In the gas phase, Rb has a first ionization energy of 403 kJ/mol as a free atom. Sr has a first ionization energy of 549 kJ/mol.